La₃Cu₃Sb₄ [I4̄3d, cubic]; r2SCAN shifted to the HSE06 gap; refractive index extrapolated to infinite wavelength: 4.53; ε_inf: 20.5; index of refraction n for 589 nm light: 4.61; optical absorption edge at 1 μm⁻¹ (direct transitions only): 0.71 eV; theoretical onset energy in excess of the band gap Eg: 0.18 eV; optical absorption edge at 10 μm⁻¹ (direct transitions only): 1.32 eV
MoC(101̄0) (tungsten carbide structure) with a K(110) overlayer; r2SCAN+rVV10; interfacial cleavage energy: 1.40 J/m^2; interfacial work of adhesion (bounded above by 2γ of the metal): 0.26 J/m^2; wetting angle: 0 degrees; equilibrium interfacial distance d0: 2.48 Å
AgCoF₆ [P1̄, triclinic]; r2SCAN+U (remark: without scattering by spins); κph,a (300 K, r2SCAN+U BTE): 4.24 W/m·K; lattice contribution to the thermal conductivity along b at room temperature (Peierls–Boltzmann equation, r2SCAN with a Hubbard U correction): 2.86 W/m·K; lattice thermal conductivity along the c axis at room temperature (BTE, r2SCAN+U): 5.62 W/m·K; lattice thermal conductivity along the most conductive direction at room temperature (BTE, r2SCAN+U): 5.66 W/m·K; average κL at room temperature without isotope scattering (r2SCAN+U, phonon BTE): 3.86 W/m·K
Sc₃RuGaAl₂Ge₂ [Amm2, orthorhombic]; DFT (r2SCAN); reflectivity (450 nm): 52 %; reflectivity (550 nm): 45 %; reflectivity (633 nm): 49 %; reflectivity (650 nm): 49 %
TlSiTe₃ [P3̄1m, trigonal]; rVV10 (remark: without LO-TO splitting); ω_max(Γ): 426 cm-1
MoP₂O₈ [P2₁2₁2, orthorhombic]; r2SCAN+rVV10 shifted to the HSE06 gap; refractive index n along [100] at λ = 589 nm: 1.85; refractive index along the b axis at 589 nm: 1.83; refractive index nc at 589 nm: 1.83
Li₂PaTiSe₄ [P2/m, monoclinic]; DFT (r2SCAN); DOS-weighted average of E − EF over occupied Se 4p states: -3.80 eV
Sc₃IrPd₂ [P4/mmm, tetragonal]; DFT (r2SCAN); bulk modulus K: 137 GPa
SrMnPoO₆ [P312, trigonal]; DFT (r2SCAN); Curie–Weiss temperature: -58 K
CaAl₂SiO₆ [C2, monoclinic]; hybrid DFT (HSE06); theoretical Eg^dir: 6.57 eV; theoretical E_gap with SO coupling: 6.53 eV
RhInSn [I4/mmm, tetragonal], 119Sn Mössbauer parameters; DFT (r2SCAN); δ(Sn) relative to CaSnO₃ or SnO₂: 1.75 mm/s; Sn Mössbauer ΔEQ: 0.55 mm/s; tin electric field gradient (Vzz): -6.66 ×10²¹ V/m²; η of the EFG at Sn: 0.00
cation-ordered rock-salt Li₃NbO₄(110) covered by tetragonal SrGa₄(112); r2SCAN+rVV10; shortest distance across the interface: 2.04 Å; interfacial dipole shift: 1.00 eV
ordered Ga₀.₈Al₀.₂Sb [R3m, rhombohedral]; r2SCAN+SOC (remark: The undoped crystal's own electrons and holes change the coefficient by 10 μV/K or more up to 10¹⁸ per cm³ at 600 K and up to 10¹⁹ at 900 K, and the second set's often at heavier doping and lower temperature too. Those values, of which some even have their sign reversed, hang on the gap, and on giving electrons and holes the same relaxation time. r2SCAN usually makes a gap too narrow. HSE06 gives these bands a gap of 0.76 eV); carrier concentration n = p in the undoped material at room temperature: 4.2e+14 cm⁻³; carrier concentration n = p in the undoped material at 600 K: 1.1e+17 cm⁻³; carrier concentration n = p in the undoped material at 900 K: 1.3e+18 cm⁻³
VIr [P4/mmm, tetragonal], on the lattice of VNi; HISS+SOC; softest optical mode frequency at q = 0 (negative if unstable): 255.4 cm-1
MgAu₂SiSe₄ [I4̄2m, tetragonal]; DFT (r2SCAN) (remark: without LO-TO splitting); ω_max(Γ): 391 cm-1
Hf₃Bi₂Te₂ [C2/m, monoclinic]; r2SCAN+rVV10; interband ε2 at 3 eV: 12; interband ε2 at 5 eV: 11
Tl₂O [R3̄m, rhombohedral]; r2SCAN+rVV10; single-axis rms displacement u_rms (Tl, 298 K): 0.129 Å; single-axis rms displacement u_rms (O, 298 K): 0.147 Å
Ti₁₁O₁₄ [P1̄, triclinic]; r2SCAN+U; splitting between the top valence band and the next same-spin band: 0.08 eV
YScSe₃ [Pnma, orthorhombic]; DFT (r2SCAN); mean Y Bader volume: 15.6 Å^3; mean Sc Bader volume: 10.5 Å^3; mean Se Bader volume: 31.8 Å^3
ZrMoSe₄ [Cm, monoclinic], atomically thin sheet, 2 layers; HSE06+D3(BJ) (remark: doubtful); surface IP: 6.2 eV
ordered ZnSe₀.₅S₀.₅ [P4̄m2, tetragonal], hydrogen at an interstitial site (Hᵢ); r2SCAN with HSE06 band edges; transition level (1+/1-) above Ev: 1.80 eV; transition level (1+/1-) below Ec: 0.96 eV
Be6TiGe2O12 [P-1], temperature: 300; DFT (r2SCAN); κL along the highest-κ direction at room temperature (r2SCAN, BTE): 26.01 W/m·K; isotope-pure κph at room temperature, averaged over directions (BTE, r2SCAN): 22.39 W/m·K; four-phonon scattering fraction for heat-carrying modes at room temperature from the Boltzmann transport equation with r2SCAN: 3.0 %; Λ at κ_cum/κL = 0.5 (r2SCAN phonon BTE, 300 K): 126.7 nm; r2SCAN phonon thermal conductivity in the a direction at room temperature from Boltzmann transport theory: 20.93 W/m·K; b-axis κl at room temperature obtained by solving the BTE with the r²SCAN functional: 20.22 W/m·K
Ga₅B₃N₇P [P3m1, trigonal]; HISS; theoretical bandgap: 0.0 eV
P63/mmc RhTe(10-10) on P63/mmc Al5C3N(0001); r2SCAN+rVV10 (remark: this method failed a lab check: work of separation); work of separation (WoS): 0.421 J/m^2
ordered Hf₀.₇₅Zr₀.₂₅Pt₃ [P4/mmm, tetragonal]; DFT (r2SCAN); interband ε2 at 0.5 eV: 0.64; interband ε2 at 0.75 eV: 1.0; interband ε2 at 1 eV: 5.6; interband ε2 at 1.25 eV: 15; interband ε2 at 1.5 eV: 25; interband ε2 at 2 eV: 39
MnP-type IrSi, neutral iridium vacancy (V_Ir), Ir-rich; DFT (r2SCAN); energy of formation: 1.8 eV
Y₃Co₄Ga₂ [C2/m, monoclinic]; DFT (r2SCAN); net spin moment: 0.6 μB per atom
ScMo₂O₆ [P2₁/c, monoclinic]; DFT (r2SCAN); bulk modulus K: 222 GPa
Fe₂B₂O₅ [P1, triclinic]; hybrid DFT (HSE06); theoretical Eg^dir: 3.27 eV; vs experiment: Fe2B2O5 (P-1): band gap 3.6 eV (absorption edge from diffuse reflectance)
RbCuF6 [R-3]; B1WC; theoretical bandgap: 2.5 eV
C₁₂H₈CaN₂O₆ [P2₁/c, monoclinic]; r2SCAN+rVV10; 44 component of the elastic stiffness tensor in Voigt notation: 21.8 GPa; 55 component of the elastic stiffness tensor in Voigt notation: 6.4 GPa; 66 component of the elastic stiffness tensor in Voigt notation: 11.5 GPa; 15 component of the elastic stiffness tensor in Voigt notation: 1.5 GPa; 25 component of the elastic stiffness tensor in Voigt notation: 0.6 GPa; 35 component of the elastic stiffness tensor in Voigt notation: 7.6 GPa
V₂IrC [R3̄m, rhombohedral]; DFT (r2SCAN); reflectivity (450 nm): 64 %; reflectivity (550 nm): 62 %; reflectivity (633 nm): 64 %; reflectivity (650 nm): 65 %